Computed values

| formula | space group | system | theory | remark | result | lab value |
|---|---|---|---|---|---|---|
| SiO₂ | Ama2 | - | GGA-PBE | - | E_f -2.78 eV/atom | SiO2 (phase not stated): formation enthalpy = -217.7 kcal/mol (298 K, crystalline) |
| MgBe₄S₅ | Cmc2₁ | - | r²SCAN | - | optical dielectric constant 4.72; frequency of the lowest Γ-point optical mode 134 cm^-1; highest Γ-point phonon frequency including LO–TO splitting 642 cm^-1; mean polar phonon frequency 426 cm^-1 | - |
| AlB2-type ScB₂ | P6/mmm | at 6 GPa | GGA-PBEsol | - | softest optical mode frequency at q = 0 (negative if unstable) 443.7 cm^-1; ab-plane electron-phonon resistivity at 300 K 6.779 micro-ohm cm; ρph(300 K) along c 8.013 micro-ohm cm; electron-phonon interaction constant lambda 0.295; electronic mean free path at T = 300 K 14.93 nm | ScB2 (P6/mmm) at ambient pressure: resistivity = 15 μΩ cm (295 K), resistivity = 55 μΩ cm |
| NaAlGa | P4/nmm | on the lattice of NaAlSi | GGA-PBE | - | calculated energy band gap 0.00 eV | - |
| rhombohedral SbI₃ | R3̄ | - | r2SCAN+D4 | - | position of the highest-frequency Sb-121 NQR line 0.2 MHz | - |
| cristobalite-type BPO₄ | I4̄ | - | PBEsol+D3 | - | volume 9.9 A^3/atom | volume = 10.38 Å³/atom (diffraction) |
| ordered Sr₀.₅Ca₀.₅ZrO₃ | P4/mmm | - | MACE-MPA-0 (machine-learned potential) | - | elastic stiffness coefficient c11 319.0 GPa; elastic stiffness coefficient c12 80.90 GPa; elastic stiffness coefficient c13 77.76 GPa; elastic stiffness coefficient c33 322.0 GPa; elastic stiffness coefficient c44 -5.56 GPa | - |
| CrN | R-3m | - | GGA-PBE | - | largest site-resolved magnetic moment 0.10 μ_B; saturation magnetisation μ_0M_s 0.06 T; spin polarization ratio at the Fermi energy (absolute value) 4 %; magnetic energy difference ΔE = E_other − EFM (lowest-energy other order) 0.0 meV per magnetic atom | CrN (orthorhombic, Pnma): ordered moment = 2.4 μB (for Cr) |
| ordered CsBa₀.₅Sr₀.₅Sb | P4/nmm | - | r2SCAN+rVV10 | - | volumetric mass density 4.13 g/cc; formation energy with respect to competing phases 28 meV/atom; E_coh per atom 2.87 eV/atom | - |
| KH₄F₅ | I4̄2m | - | GGA-PBE | - | calculated Eg (direct) 7.30 eV | - |
| ordered InTe₀.₅Se₀.₅ | Cm | freestanding sheet, 2 layers | r2SCAN+D3(BJ) | - | cleavage energy 0.24 J/m² | - |
| ZrTa₂C₃ | P3̄m1 | - | GGA-PBE | - | volume 11.7 A^3/atom | - |
| LiPdPtCu | P4/nmm | - | r²SCAN | - | net magnetic moment μ 0.00 μB per atom | - |
| AgC₄N₃ | Ima2 | - | r²SCAN | - | E_f 0.50 eV/atom | - |
| CoMnO₃ | R3̄ | start: r²SCAN | spin-polarised G0W0 from r2SCAN (with PBEsol+U's spin-orbit coupling added) | - | QP gap Eg (G0W0/r2SCAN, with spin-orbit interaction) 1.18 eV; exchange splitting of the conduction band edge from G0W0 on top of r2SCAN including spin-orbit coupling 0.34 eV; E(lowest empty d) − E_CBM (G₀W₀/r²SCAN + SOC) 0.00 eV | - |
| GaAs, doped with 10^19.12 cm⁻³ Zn, grown at 1000 °C with anion share 0.2 | - | - | r2SCAN | an upper limit | log10 of the compensating charge concentration in cm⁻³ 12 | - |
| CsCl-type LiHg | Pm3̄m | substitutional Ag on the Hg site, 1 in 16 | SCAN | doubtful: it includes the strain energy of another functional's geometry | substitution energy 0.47 eV | - |
| ordered Cd₀.₅Zn₀.₅S | P3m1 | - | WC | - | volume 22.2 A^3/atom | - |
| Fe₅Co₇Si₈ | P2/m | - | r²SCAN | - | volumetric mass density 7.19 g/cc; formation energy with respect to competing phases 52 meV/atom; E_coh per atom 5.04 eV/atom; N(EF) 0.20 per eV per atom | - |
| HfSiC₂ | P4̄m2 | -2% uniaxial strain along [100] | GGA-PBEsol | - | softest optical mode frequency at q = 0 (negative if unstable) 203.2 cm^-1 | - |
| NdMnZnGe₂ | I4̄m2 | - | r²SCAN | 4f moments left out; the magnetic order is undecided | net magnetic moment μ 0.71 μB per atom | - |
| LiMg₂AuF₈ | P1 | - | r²SCAN | - | volume 12.3 A^3/atom | - |
| GeSb₂O₅ | C2/c | - | GGA-PBEsol | - | net magnetic moment μ 0.00 μB per atom | - |
| ClF·HF | P2₁ | - | r2SCAN+D4 | - | volumetric mass density 1.66 g/cc; formation energy with respect to competing phases 84 meV/atom | - |